{"formula": "V3SiP5O19 (P63, 112 atoms per cell, diffraction)", "source": "measured", "cell volume V [Å³]": 1352}